Computed values

1. Fe2OI4 [C2/m]: r2SCAN+rVV10 volume 35.1 Å³ per atom
2. AlY₂ [Pnma]: r2SCAN density 4.24 g/cm³, energy above competing phases -2 meV/atom, cohesive energy 4.28 eV/atom, states at Fermi level 0.78 per eV per atom [measured: density = 4.344 g/cm³ (X-ray density)]
3. Lu₃As₂Te [Immm]: phonons alone in r2SCAN, at 300 K mean free path of electrons at 300 K in r2SCAN 11.8 nm
4. InTlS₂-II: PET-OMAD-S (machine-learned potential) (remark: without LO-TO splitting) highest zone-center phonon frequency 265 cm⁻¹
5. Au₂PtMn₆ [Fmmm]: r2SCAN largest atomic moment 3.96 μB, magnetisation 0.00 T, size of the spin polarisation at Fermi level 0.0 %, lead of parallel spins over the best other order -369 meV per magnetic atom
6. FeSeS [P2₁2₁2], 2 + 2 superlattice: PBE+U computed band gap 0.92 eV
7. ZrGe5N8 [R-3m], neutral Zr-on-Ge antisite (4-fold site), 28-atom cell: HSE06@PBE computed widest gap near the Fermi level 2.764 eV, computed gap between filled and empty levels 2.764 eV
8. Cd4S3Se [P3m1]: HSE06@PBE computed smallest direct gap 1.638 eV
9. Bi₃AlIn₂ [P3m1]: rSCAN density of states within about 0.2 eV of the Fermi level 0.038 states/eV per atom
10. SiO2: α-quartz with 3 Ge and 1 O added, and 3 Si removed, in charge state −2, structure af9d27: PBEsol energy from the start -0.93 eV
11. Ir₆LaLuB₄ [P6/mmm], +3% uniaxial strain along [0001]: PBE volume 14.0 Å³ per atom
12. SnFeBa₂O₆ [I4/mmm]: r2SCAN largest atomic moment 3.13 μB, magnetisation 0.35 T, lead of parallel spins over the best other order 5 meV per magnetic atom
13. CrLiF₄ [P3]: r2SCAN+U density 3.57 g/cm³, energy above competing phases 40 meV/atom
14. InHfOs₂ [Fm3̄m]: r2SCAN volume 16.8 Å³ per atom
15. SnHgNa₂Se₄ [Pmn2₁], temperature: 300: Boltzmann equation in PET-MAD, on a structure that the potential relaxed and DFT didn't share of the lattice thermal conductivity that is tunnelling between modes at 300 K by the Boltzmann equation in a learned potential 28 %, share of the heat-carrying phonons' scattering that is by four-phonon collisions at 300 K by the Boltzmann equation in a learned potential 27 %, free path beyond which half of the heat is carried at 300 K by the Boltzmann equation in a learned potential 5.1 nm
16. BaSrTiO4 [Cmcm]: an optimally tuned hybrid with spin-orbit coupling computed band gap 6.16 eV
17. Be₂Rh [Cmcm]: the RPA on formation and cohesion (on PBEsol's orbitals) formation energy by the RPA -0.58 eV per atom, cohesive energy by the RPA 4.51 eV per atom
18. Sr₂SCl₂ [P6₃mc]: r2SCAN volume 30.3 Å³ per atom
19. Si: silicon with 4 Si added, in charge state +2, structure 89be7d: PBEsol energy from the start -0.28 eV
20. MoNbSr₂O₆ [P4/mmm]: r2SCAN net magnetic moment 0.00 μB per atom
21. Sn₂HfO₆ [P4₂/mnm]: HSE06 computed least direct gap 4.15 eV
22. B₂O₃ [Fdd2]: r2SCAN volume 12.1 Å³ per atom [measured: B2O3 (P3121): volume = 9.05 Å³/atom (diffraction)]
23. FeCo7 [R-3m]: r2SCAN largest atomic moment 2.90 μB, magnetisation 2.04 T, size of the spin polarisation at Fermi level 63 %, lead of parallel spins over the best other order 77 meV per magnetic atom
24. Ga-doped GeSi (50% Si, [Ga] = 10^19.5 cm⁻³) grown at 900 °C: HSE (25% exact exchange in Si, 33% in Ge) defect energies with mass action (remark: in holes, at the solubility limit) log10 of the doping limit per cm³ 20.28
25. α-GeSe [Pnma]: optB86b-vdW formation energy -0.24 eV per atom [measured: formation enthalpy = -50.3 kJ/mol (298.15 K)]
26. TaP [P6̄m2], on the lattice of MoP: LDA (VWN) density of states within about 0.2 eV of the Fermi level 0.158 states/eV per atom, mean Fermi velocity 4.546 10⁵ m/s
27. Mg3SSe2 [I-4m2], (100) surface, 6.2 Å film: r2SCAN surface ionization energy 6.12 eV
28. ScCu₃K₂O₆ [R3̄m], double counting: following, kelvin: 600: PBEsol+DMFT at 600 K magnetic ions' share of the states at the poorer edge of the gap by DMFT, taken as 0 if there is no gap or a wide band sets it 0.0 %
29. BaNaAs [P6̄2m]: r2SCAN density 4.30 g/cm³, energy above competing phases -74 meV/atom, cohesive energy 3.07 eV/atom
30. LiNaH₂ [R3̄m]: r2SCAN volume 11.0 Å³ per atom
31. ReMnSr₂O₆ [P2₁/c]: r2SCAN density 6.78 g/cm³, energy above competing phases 0 meV/atom, cohesive energy 5.64 eV/atom, states at Fermi level 0.20 per eV per atom
32. ThLaAs₂S₂ [P4mm]: PBE volume 23.1 Å³ per atom